GeRh₄Sn₃Sr₂ (space group P4̄m2) / r2SCAN / formation energy: -0.67 eV atom⁻¹
SrMgAu5 (space group I-4m2) / r2SCAN / (ρλ)_max (worst transport axis): 17.7 ×10⁻¹⁶ Ω m²
Bi₄Pd₁₅Rh (space group P4/mmm) / r2SCAN / volume: 16.7 Å^3/atom
Ag₃Ba₂Sn (space group Fmmm) / r2SCAN / mean Bader basin volume V_Bader of Ba: 29.6 Å3 / mean Bader basin volume V_Bader of Ag: 30.5 Å3 / mean Bader basin volume V_Bader of Sn: 38.4 Å3
In₂Ta₃Te₆ (space group R32) / r2SCAN+rVV10 / DOS at EF with SOC: 0.36 per eV per atom
orthorhombic Cu2GeSe3 (space group Imm2) / r2SCAN / volume: 21.6 Å^3/atom [expt.: Cu2GeSe3 (Cc): volume = 21.48 Å³/atom (293 K, diffraction)]
Zr3Rh2Zn (space group P4/mmm) / r2SCAN / (ρλ)_max (worst transport axis): 20.0 ×10⁻¹⁶ Ω m²
AsBaBi (space group P2₁/m) / SevenNet-0 (machine-learned potential) (remark: doubtful) / formation energy: -0.79 eV atom⁻¹
HfO2 (space group Pca21), Ti on Hf's site next to a vacancy of O / PBE0 / metastable donor level (+/0) above Ev: 4.61 eV / metastable acceptor ionization energy (0/-): 4.60 eV / metastable triple acceptor level (2-/3-) above Ev: 6.02 eV / metastable transition level (3-/4-) above Ev: 5.99 eV
C12H20CoN10O6 (space group P-1) / r2SCAN+rVV10 / cobalt electric field gradient (Vzz): -13.3 ×10²¹ V/m² / (Vxx − Vyy)/Vzz at the Co site: 0.31 / Co quadrupolar coupling magnitude: 135 MHz / highest-frequency Co NQR line: 28.7 MHz
C22H26Br2N2O2 (space group P-1) / r2SCAN+rVV10 / volume: 9.3 Å^3/atom
thiospinel MnS₄Sc₂ / r2SCAN+SOC / magneto-crystalline anisotropy energy density K_MCA: 0.038 MJ/m³ / MCA energy: 0.035 meV per magnetic atom
Cr2F7 (space group Imma) / r2SCAN+U / Cr a-axis RMS displacement at 298 K: 0.077 Å / rms displacement of Cr along the b axis at 298 K: 0.083 Å / Cr c-axis RMS displacement at 298 K: 0.118 Å / F a-axis RMS displacement at 298 K: 0.126 Å / rms displacement of F along the b axis at 298 K: 0.136 Å / F c-axis RMS displacement at 298 K: 0.143 Å
Sr2Rh3PtAs4 (space group P-4m2) / r2SCAN / volume: 19.1 Å^3/atom
Cd₂HgMgSe₄ (space group I4̄2m) / r2SCAN+rVV10 / 1D u_rms(Mg) at 298 K: 0.135 Å / 1D u_rms(Hg) at 298 K: 0.178 Å / 1D u_rms(Cd) at 298 K: 0.149 Å / 1D u_rms(Se) at 298 K: 0.130 Å
FeRh₆Ru (space group P4/mmm) / r2SCAN (remark: metallic, and in good metals electrons carry most of the heat) / K/μ: 1.72 / longitudinal wave speed cL: 6.33 km/s / shear sound velocity: 3.62 km/s / average sound velocity: 4.02 km/s / Debye temperature (ΘD): 502 K / glass limit of κ_lat: 1.3 W/m-K
MgPd9Cu2 (space group P4/mmm), neutral Mg-on-Pd antisite (site 1 of 4), 48-atom cell / HSE06 / N(E) within ~0.4 eV of EF: 0.592 states/eV per atom
Cl₂OSr₂ (space group Ibam) / evGW0 from r2SCAN / minimum direct band gap (evGW0): 6.14 eV
Ge₄Ni₆Sc (space group P6̄m2) / r2SCAN (remark: metallic, and in good metals electrons carry most of the heat) / K/μ: 2.96 / longitudinal wave speed cL: 5.55 km/s / shear sound velocity: 2.68 km/s / average sound velocity: 3.01 km/s / Debye temperature (ΘD): 380 K / glass limit of κ_lat: 1.1 W/m-K
CsO₈S₂Sb (space group P2₁2₁2₁) / HSE06 / calculated band gap: 5.67 eV
In2RuAlO6 (space group R-3) / r2SCAN / largest atomic spin magnetic moment: 0.825 μ_B
Ba4Zr3TiO12 (space group I4mm), O vacancy, site 2a at 0 0 -0.0, in the growth that favours it most / r2SCAN with HSE06 band edges (remark: further charges may be stable; By its imaginary polar vibration the perfect crystal would distort at 0 K, and these numbers are for the undistorted form) / formation energy with the Fermi level at midgap: -2.48 eV
amorphous La1O0.91N0.39 on 4H-SiC / r2SCAN (remark: a learned potential made the glass) / density of the insulating layer: 5.76 g/cm3 / optical permittivity of the dielectric: 5.00
BBaPd₄ (space group P6/mmm) / r2SCAN / avg. Bader charge (Ba): 1.27 e / avg. Bader charge (Pd): -0.34 e / avg. Bader charge (B): 0.10 e
R3̄m RbTmS₂(0001)/F4̄3m BN(110) heterojunction / r2SCAN+rVV10 with HSE06 band edges (remark: 4f levels left out) / Ev(film) - Ev(substrate): 3.75 eV / Ec(film) - Ec(substrate): 1.14 eV
In₂SeTe₂ (space group I4₁md), valence-band holes / r2SCAN+SOC / S at carrier concentration 1e+18 cm⁻³ and T = 300 K: 426 μV/K / S at carrier concentration 1e+19 cm⁻³ and T = 300 K: 242 μV/K / S at carrier concentration 1e+20 cm⁻³ and T = 300 K: 121 μV/K / S at carrier concentration 1e+21 cm⁻³ and T = 300 K: 59 μV/K
YNi2B (space group P6222) / r2SCAN / imaginary part of the interband dielectric function at 3 eV: 13 / imaginary part of the interband dielectric function at 5 eV: 8.4
F₆IrK₃ (space group P2₁/c) / r2SCAN / E above hull: 13 meV/atom / atomization energy per atom: 4.01 eV atom⁻¹ / density: 4.17 g/cm3 / E_form (SOC): -2.527 eV atom⁻¹
Al₄InSr₂Zn₃ (space group P4̄m2) / r2SCAN / reflectance dip wavelength: 500 nm / reflectivity at the dip wavelength: 52 %
BiPdSb (space group P2₁3) / r2SCAN / imaginary part of the interband dielectric function at 0.5 eV: 66 / imaginary part of the interband dielectric function at 0.75 eV: 52 / imaginary part of the interband dielectric function at 1 eV: 67 / imaginary part of the interband dielectric function at 1.25 eV: 52 / imaginary part of the interband dielectric function at 1.5 eV: 42 / imaginary part of the interband dielectric function at 2 eV: 31
Y₀.₆₆₇In₅.₃₃₃WO₁₂ (space group R3̄), chemically disordered alloy / HSE06 / bandgap calculated with spin–orbit coupling (SOC): 3.80 eV / calculated band-gap bowing: 0.41 eV / bowing parameter with spin-orbit coupling: 0.20 eV
Nb₂NiZn₃ (space group P6₃/mmc) / r2SCAN / calculated band gap: 0.00 eV